Calculated properties

Compound	Space group	System	Theory	Result	measured
LiAgSO4	I-4	-	MACE-MPA-0 (machine-learned potential)	lowest ω_opt(Γ) (< 0 if imaginary) 68.67 cm⁻¹	-
SrSiN2	I-42d	using the SrGeN2 cell parameters	DFT (PBEsol)	lowest ω_opt(Γ) (< 0 if imaginary) 110.3 cm⁻¹	-
Li2InAlSe2S2	C2	-	MACE-MPA-0 (machine-learned potential)	lowest ω_opt(Γ) (< 0 if imaginary) 77.99 cm⁻¹	-
ordered Ge0.75Sn0.25Te	I-42m	-	DFT (PBEsol)	lowest ω_opt(Γ) (< 0 if imaginary) -80.28 cm⁻¹	-
FrRbK2OCl2	I4mm	-	DFT (PBEsol)	lowest ω_opt(Γ) (< 0 if imaginary) 30.29 cm⁻¹	-
H2AlCl5	P1	-	DFT-LDA	lowest ω_opt(Γ) (< 0 if imaginary) 58.27 cm⁻¹	-
BaGeAs2O8	C2/m	-	r2SCAN meta-GGA	lowest ω_opt(Γ) (< 0 if imaginary) 66.06 cm⁻¹	-
copper(I) tetracyanoborate	P-43m	-	HSEsol	lowest ω_opt(Γ) (< 0 if imaginary) 87.47 cm⁻¹	-
lithium hexafluoroarsenate(V)	Fm-3m	-	DFT (PBEsol)	lowest ω_opt(Γ) (< 0 if imaginary) -48.27 cm⁻¹; average ε_∞ 1.912; n_avg (long-wavelength limit, mean over directions) 1.383; optical birefringence (extraordinary minus ordinary) 0.000	-
Au-Ag-Sn compound AuAg2Sn	P4/mmm	-	PET-OMat-S (machine-learned potential)	lowest ω_opt(Γ) (< 0 if imaginary) 57.64 cm⁻¹	-
Mg-La-Ag-In compound MgLaAgIn	F-43m	-	PET-OMAD-S (machine-learned potential)	lowest ω_opt(Γ) (< 0 if imaginary) 68.56 cm⁻¹	-
scandium indium nitride (Sc2InN)	R-3m	-	HISS	lowest ω_opt(Γ) (< 0 if imaginary) 106.5 cm⁻¹	-
Ti3S5Se	Cm	-	rVV10	lowest ω_opt(Γ) (< 0 if imaginary) 57.18 cm⁻¹	-
CdZn3O4	P3m1	-	DFT (PBEsol)	lowest ω_opt(Γ) (< 0 if imaginary) 41.63 cm⁻¹; Tr(κ_L)/3 at 300 K 11.51 W/m-K; lattice thermal conductivity perpendicular to the c axis at 300 K 14.10 W/m-K; c-axis component of the lattice thermal conductivity tensor at 300 K 6.336 W/m-K; orientation-averaged phonon thermal conductivity at 300 K for isotopically pure material 12.21 W/m-K	-
HfTiS2Se2	P3m1	-	r2SCAN+rVV10	lowest ω_opt(Γ) (< 0 if imaginary) 14.35 cm⁻¹	-
Mg3Se2Te	I-4m2	-	PET-OMat-S+D3(BJ) (machine-learned potential)	lowest ω_opt(Γ) (< 0 if imaginary) 49.35 cm⁻¹; Tr(κ_L)/3 at 300 K 6.972 W/m-K; lattice thermal conductivity perpendicular to the c axis at 300 K 8.132 W/m-K; orientation-averaged phonon thermal conductivity at 300 K for isotopically pure material 7.242 W/m-K	-
ordered HgSe0.75S0.25	Amm2	at 4 GPa	SG4	lowest ω_opt(Γ) (< 0 if imaginary) -28.24 cm⁻¹	-
cesium lanthanum selenide (CsLaSe2)	P-3m1	-	PET-OMat-S (machine-learned potential)	lowest ω_opt(Γ) (< 0 if imaginary) 36.95 cm⁻¹; Tr(κ_L)/3 at 300 K 1.466 W/m-K; lattice thermal conductivity perpendicular to the c axis at 300 K 1.756 W/m-K; c-axis component of the lattice thermal conductivity tensor at 300 K 0.886 W/m-K; orientation-averaged phonon thermal conductivity at 300 K for isotopically pure material 1.472 W/m-K	-
CdHgZn2Se4	P3m1	-	PET-OMAD-S+D3(BJ) (machine-learned potential)	lowest ω_opt(Γ) (< 0 if imaginary) 19.10 cm⁻¹	-
SnSTe	P63mc	ε_[1-100] = +2%, uniaxial	rVV10	lowest ω_opt(Γ) (< 0 if imaginary) 24.19 cm⁻¹	-
Ti2Sn3S7Se3	P3m1	ε_[11-20] = +1.5%, uniaxial	PET-OMAD-S+D3(BJ) (machine-learned potential)	lowest ω_opt(Γ) (< 0 if imaginary) 20.47 cm⁻¹	-
Ti-Mo-Co compound Ti4MoCo	Cmmm	-	MACE-MPA-0 (machine-learned potential)	lowest ω_opt(Γ) (< 0 if imaginary) 125.6 cm⁻¹	-
ScInSe2	P63/mmc	-	HSE06 hybrid DFT	lowest ω_opt(Γ) (< 0 if imaginary) 36.10 cm⁻¹	-
Ba2SrPbPt2O6	Cm	+0.8% biaxial strain in the (010) plane	HSE06 hybrid DFT	lowest ω_opt(Γ) (< 0 if imaginary) 24.16 cm⁻¹	-
Zn-Al compound Zn3Al	C2/m	under biaxial strain of -1% in the (010) plane	DFT (PBEsol)	lowest ω_opt(Γ) (< 0 if imaginary) 84.91 cm⁻¹	-
wurtzite zinc(II) selenide	-	ε_[11-20] = -0.5%, uniaxial	r2SCAN meta-GGA	lowest ω_opt(Γ) (< 0 if imaginary) 54.41 cm⁻¹; average ε_∞ 6.298; n_avg (long-wavelength limit, mean over directions) 2.510	unstrained ZnSe (F-43m): electronic permittivity = 5.9, refractive index = 2.4 (at 2500 nm)
potassium bismuth fluoride (KBiF4)	I41/amd	-	r2SCAN meta-GGA	lowest ω_opt(Γ) (< 0 if imaginary) -79.85 cm⁻¹; average ε_∞ 2.667; n_avg (long-wavelength limit, mean over directions) 1.633; optical birefringence (extraordinary minus ordinary) 0.054	-
Hf2GaC	R-3m	-	PET-MAD-S 1.6 (machine-learned potential)	lowest ω_opt(Γ) (< 0 if imaginary) 105.8 cm⁻¹	-
ordered CdSe0.6Te0.4	Imm2	under biaxial strain of -1.6% in the (010) plane	DFT (PBEsol)	lowest ω_opt(Γ) (< 0 if imaginary) 29.63 cm⁻¹	-
Ga4AlBN6	R3	at 6 GPa	HSE06 hybrid DFT	lowest ω_opt(Γ) (< 0 if imaginary) 167.7 cm⁻¹	-
Mg2ScSn	P4/mmm	-1.2% biaxial strain in the (001) plane	r2SCAN meta-GGA	lowest ω_opt(Γ) (< 0 if imaginary) 143.0 cm⁻¹	-
L12 NbRh3	-	under biaxial strain of -3% in the (111) plane	HSE06 hybrid DFT	lowest ω_opt(Γ) (< 0 if imaginary) 140.5 cm⁻¹	-